Computed values

- LaBeSi3 in I4mm: DFT (r2SCAN) volume 17.5 Å³ per atom
- Ga2AlN3 in Imm2: HSE06@PBE calculated band gap 3.79 eV; vs lab value: Ga2AlN3 (alloy, P63mc): band gap 4.09 eV (film, photoluminescence peak)